First-principles data

With r2SCAN, we obtain for ZnIrZr2 (P21/m) an EFG tensor eigenvalue Vzz for Zn of 6.85 ×10²¹ V/m², an asymmetry parameter of the electric field gradient at Zn of 0.16, a size of the Zn NMR quadrupolar coupling CQ of 20.2 MHz and a Zn NQR frequency ν_NQR (highest line) of 6.03 MHz.

When Fe3Si (Fm-3m) is measured, the Debye temperature is 501 K (from elastic constants at 0 K). Calculations on gupeiite (Fe3Si) with optB86b-vdW yield a longitudinal velocity of sound of 6.98 km/s, a shear sound velocity of 3.70 km/s and a TD of 549 K.

With r2SCAN, we obtain for Rh3RuLa2Ge4 (P-4m2) a number of electrons in occupied 5d states per La atom of 2.1, a DOS-weighted average of E − EF over occupied La 5d states of -2.78 eV, a number of electrons in occupied 4f states per La atom of 0.2, a DOS-weighted average of E − EF over occupied La 4f states of -2.09 eV, a number of electrons in occupied 4d states per Ru atom of 7.4 and a DOS-weighted average of E − EF over occupied Ru 4d states of -2.41 eV.

Calculations on La5SnSe4 (I4/m) with r2SCAN+rVV10 yield a Drude plasma energy ħΩ_p of 3.85 eV, a square root of the mean-square Fermi velocity of 6.03 ×10⁵ m/s, a product of electrical resistivity ρ and carrier mean free path λ of 20.7 ×10⁻¹⁶ Ω m², a minimum plasma frequency of 3.71 eV, a maximum plasma energy ħω_p of 4.13 eV and a resistivity × MFP along the best axis of 17.8 ×10⁻¹⁶ Ω m².

With r2SCAN, we obtain for the Al4Zr3C6 (0001) surface (R-3m) (terminated by Al over C) a surface formation energy of 1.19 J m⁻².

Calculations on the MoTiN2 (011) surface (Pmmn) (terminated by Ti over 2 N) with r2SCAN yield a work function φ of 3.17 eV.

Calculations on MgCa14Sr (P4/mmm) with r2SCAN yield an EFG tensor eigenvalue Vzz for Sr of -0.17 ×10²¹ V/m², an asymmetry parameter of the electric field gradient at Sr of 0.00, a size of the Sr NMR quadrupolar coupling CQ of 1.29 MHz, a Sr NQR frequency ν_NQR (highest line) of 0.214 MHz and an EFG tensor eigenvalue Vzz for Mg of -0.04 ×10²¹ V/m².

Calculations on AlGeBr5 (Cc) with HSE06 yield a calculated Eg^dir of 3.65 eV and a calculated Eg (with SOC) of 3.58 eV.

Calculations on a configurationally random alloy of FexTa1−xB (x = 0.233) (Cmcm) with r2SCAN yield a heat of mixing of 99.6 meV/atom, a regular solution parameter Ω of 1.114 eV per shared site, a net spin moment ms of 0.30 μ_B/atom, a crystal density of 12.58 g/cm3 and a departure of the cell volume from Vegard's law (positive if larger) of 2.9 %.

Calculations on ZnGeO3 ilmenite with HSE06 yield a calculated Eg^dir of 4.64 eV, a calculated Eg (with SOC) of 4.45 eV, a crystal density of 6.25 g/cm3 and an E_hull (compound itself excluded from the hull) of 37 meV/atom.

With r2SCAN, we obtain for Mn4CoNi3Ge4 (Pm) an elastic stiffness constant C46 of 2.4 GPa.

With HSE06, we obtain for Ca3ZnO4 (P4/mmm) an ε∞ of 3.68, a refraction index of 1.92, an optical birefringence of 0.008, a reflectance in the transparent region below the gap of 0.099 and an electronic polarizability of 11.6 Å³ per formula unit.